Within HSE06, wurtzite-stannite Cu₂HgGeS₄ is found to have a computed direct band gap of 1.19 eV. Experimentally, Cu2HgGeS4 (Pmn21) has a band gap of 1.6 eV (high-temperature orthorhombic).

KCuZrSe₃ (space group Cmcm) was studied in HSE06, where its computed direct band gap equals 1.00 eV. In experiments on it, the band gap is 0.9 eV (powder, diffuse reflectance).

TbBi₂O₄Br (space group P4/mmm) was studied in HSE06 (remark: 4f levels left out), where its computed direct band gap equals 2.80 eV.

Ac₃CuGeO₇ (space group P6₃) was studied in HSE06, where its computed direct band gap equals 2.92 eV.

Within r2SCAN+rVV10, KBaBi (space group P63/mmc) is found to have a computed direct band gap of 0.37 eV.

Within HSE06, AgInSeS (space group I2₁2₁2₁) is found to have a computed direct band gap of 1.22 eV.

Within HSE06, KNb₂Cl₁₁ (space group P1̄) is found to have a computed direct band gap of 3.18 eV.

nickel(II) hexafluorosilicate (space group R3̄) was studied in r2SCAN+U, where its computed direct band gap equals 5.24 eV.

Na₂VPN₄ (space group I4̄) was studied in r2SCAN, where its computed direct band gap equals 2.30 eV.

Be₂P₂Se₆ (space group R3̄) was studied in HSE06, where its computed direct band gap equals 2.25 eV.

Within r2SCAN+U, monoclinic divanadium trioxide is found to have a computed direct band gap of 0.87 eV. Experiment gives it a band gap of 0.75 eV (monoclinic, antiferromagnetic insulator, single crystal, optical conductivity).

Within HSE06, Li₃WO₃N (space group Pmn2₁) is found to have a computed direct band gap of 5.93 eV and a computed energy gap including spin-orbit interaction of 5.69 eV.